Computed values

When Ta2O3Br3 (space group Amm2) (gap: G0W0, wavelength: 589, thickness: 500) is calculated with r2SCAN with independent particles and G0W0's gap, the α at λ = 589 nm is 0.00 per μm, the photovoltaic efficiency limit for an absorber thickness of 500 nm is 2.8 % and the independent-particle electronic dielectric constant is 3.54. When Mn4Fe2GeSi (space group P-4m2) (at 4 GPa) is calculated with r²SCAN (remark: doubtful), the lowest optical phonon frequency at Γ (imaginary shown as negative) is 137.7 cm⁻¹. When CeAs2O6F2 (space group P-3m1) is calculated with r2SCAN+rVV10, the theoretical lowest direct bandgap is 1.99 eV. When ordered Sc2Te2.5Se0.5 (space group No. 12) is calculated with r2SCAN+rVV10, the bulk/shear modulus ratio is 1.65, the longitudinal sound velocity is 3.82 km/s, the transverse elastic wave velocity v_t is 2.21 km/s, the mean sound speed is 2.46 km/s, the Θ_D is 239 K and the theoretical minimum κ_L is 0.49 W/m-K. We ran WC on In2TiF6 (space group No. 12) and found that its orientationally averaged effective hole mass (harmonic average) is 0.711 m₀. When silicon incorporated on the carbon sublattice (Si_C) in H6CdI2C2N2O2 (space group No. 2) (1-in-4 replacement) is calculated with DD-r2SCANH, the theoretical largest eigenvalue gap in the neighborhood of the Fermi level is 5.549 eV and the theoretical highest occupied to lowest unoccupied eigenvalue gap is 5.549 eV. When ScTa2Ru3 (space group No. 123) is calculated with HISS, the density of states within about 0.2 eV of the Fermi energy is 0.292 states/eV per atom. When AlAsS4 (space group I222) is calculated with r2SCAN and r2SCAN+rVV10 (remark: signs depend on the cell's orientation), the ionic Pockels tensor component r41^ion is -0.13 pm/V, the ionic Pockels tensor component r52^ion is -0.39 pm/V and the ionic Pockels tensor component r63^ion is -0.10 pm/V. We ran r²SCAN on La8Ag2In (space group No. 12) and found that its In 5s orbital occupancy per atom is 1.2, its indium 5s band centre (filled states only, Fermi level at zero) is -5.29 eV, its In 5p orbital occupancy per atom is 2.2 and its indium 5p band centre (filled states only, Fermi level at zero) is -1.28 eV. We ran r2SCAN+rVV10 on Pm-3n V3Sn(100) with a Pnma TiSi(210) overlayer and found that its work of separation W_sep is 3.60 J m⁻², its smallest cross-interface atomic separation is 2.32 angstrom and its Φ(TiSi) − Φ(V3Sn) is 0.825 eV. We ran r2SCAN+rVV10 on WMo3Te2Se6 (space group No. 187) (temperature: 300 K) and found that its 100 × F_cubic/F_harmonic at classical thermal displacements is 13, its four-phonon share of heat-carrying phonon scattering in per cent is 2 and its percentage of lattice thermal conductivity from wave-like tunnelling is 0.00. When barium incorporated on the aluminum site (Ba_Al) in amorphous Hf12.5Al25O62.5 is calculated with HSE (remark: this method missed its lab check; a learned potential made the glass), the SD of vertical charge transition level from E_VBM across defect sites (q: 0 → -1) is 0.35 eV. When Na5CuO2Te (space group No. 123) (under +3.6% shear between [100] and [001]) is calculated with rev-vdW-DF2, the theoretical direct gap E_g,dir is 1.644 eV. When PdAu2Zn2 (space group No. 166) is calculated with r²SCAN, the magnitude of the Zn quadrupole coupling constant is 9.36 MHz and the highest Zn NQR frequency is 2.81 MHz. We ran r²SCAN on Sr3ZnIn2 (space group No. 65) and found that its single-crystal elastic constant C44 is 27.8 GPa, its single-crystal elastic constant C55 is 29.9 GPa and its single-crystal elastic constant C66 is 1.0 GPa. When ScSi2 (space group No. 63) is calculated with r²SCAN, the shear modulus G is 74.3 GPa, the E-modulus is 176 GPa, the Poisson's ratio is 0.19, the mass per unit volume is 3.32 g/cm^3, the bulk modulus of elasticity is 88.1 GPa and the universal elastic anisotropy index is 1.0. We ran HSE on RbNaHfCl6 (space group No. 163) and found that its theoretical lowest direct bandgap is 5.84 eV, its theoretical band gap including spin-orbit coupling is 5.75 eV and its theoretical smallest same-k valence-to-conduction gap with SOC is 5.75 eV. We ran r2SCAN+rVV10 on Sr3Mg2Cu2Sb4 (space group No. 164) and found that its effective mass of electrons in the (001) plane is 0.33 m₀ and its m_e*[001] is 6.1 m₀. When TiSn2O4 (space group No. 135) is calculated with r²SCAN, the theoretical E_gap is 1.2 eV. Measurements on TiSn2O4 (P42/mbc) find an optical gap of 1.5 eV (roughly, the onset of the photovoltage, at an unstated temperature, by surface photovoltage spectroscopy, on a powder). We ran r2SCAN with HSE06 band edges on the oxygen vacancy (V_O) in scheelite-type CaWO4 (under the most favorable growth conditions for the defect) (remark: further charges may be stable) and found that its formation energy ΔE_f with the Fermi level at the center of the bandgap is 1.41 eV. When Pd3Ni13 (space group No. 187) is calculated with MEAM (force field), the volume is 12 Å^3/atom. When CaCoRuB2 (space group No. 119) is calculated with r²SCAN, the principal EFG component V_zz at the Ca site is -4.11 ×10²¹ V/m², the η of the EFG at Ca is 0.00, the magnitude of the Ca quadrupole coupling constant is 4.06 MHz, the highest Ca NQR frequency is 0.869 MHz, the principal EFG component V_zz at the Co site is 3.47 ×10²¹ V/m² and the η of the EFG at Co is 0.00. When CrP2 on AlN(0001) is calculated with r²SCAN, the specific interfacial energy is 2.11 J m⁻². We ran r2SCAN+SOC on InTlBi2 (space group No. 122) and found that its volume is 40 Å^3/atom. When DyPdAs (space group No. 62) is calculated with r²SCAN, the dysprosium 5d density of states at the Fermi energy per eV per dysprosium atom is 0.030, the palladium 4d density of states at the Fermi energy per eV per palladium atom is 0.007, the arsenic 4s density of states at the Fermi energy per eV per arsenic atom is 0.00 and the arsenic 4p density of states at the Fermi energy per eV per arsenic atom is 0.005. When La6C2NS3 (space group No. 12) is calculated with r²SCAN, the shortest La–N bond length is 2.70 angstrom, the shortest La–C bond length is 2.72 angstrom and the shortest La–S bond length is 2.99 angstrom. We ran r²SCAN on La2Fe2Sn2C (space group No. 12) and found that its DOS at the Fermi level (SOC included) is 0.17 per eV per atom. When the Mössbauer hyperfine parameters of 193Ir in Y5IrAu2 (space group No. 55) is calculated with r²SCAN, the Ir isomer shift relative to Ir metal is 2.84 mm/s. When Ba8Sr3CaW4O24 (space group No. 2) is calculated with r²SCAN, the average atomic basin volume of barium from Bader analysis is 23.6 Å3, the average atomic basin volume of strontium from Bader analysis is 15.3 Å3, the average atomic basin volume of calcium from Bader analysis is 11.2 Å3, the average atomic basin volume of tungsten from Bader analysis is 8.5 Å3 and the average atomic basin volume of oxygen from Bader analysis is 14.3 Å3. We ran r²SCAN on face-centered cubic Tb (remark: 4f moments left out) and found that its magnetic moment per atom is 0.0 μB/atom. When Tb (P63/mmc) is measured, the saturation moment per atom is 9.34 μB (magnetization). We ran r2SCAN+rVV10 on amorphous C48Si27H15N10 at 2.221 g/cm³ (remark: a learned potential made the glass) and found that its harmonic phonon specific heat at 500 K is 1.16 kJ/(kg K) and its harmonic phonon specific heat at 600 K is 1.27 kJ/(kg K). We ran r2SCAN+rVV10 on Fe3Te2 (space group No. 72) and found that its principal EFG component V_zz at the Te site is -4.18 ×10²¹ V/m² and its η of the EFG at Te is 0.43.